Compound, Symmetry, Case, Method, Calculated smallest direct gap [eV], experiment
ceria (CeO2), Fm-3m, at 6 GPa, LDA, 2.155, "CeO2 (cubic fluorite, Fm-3m) at ambient pressure: smallest direct gap = 3.27 eV (powder, UV-vis absorption)"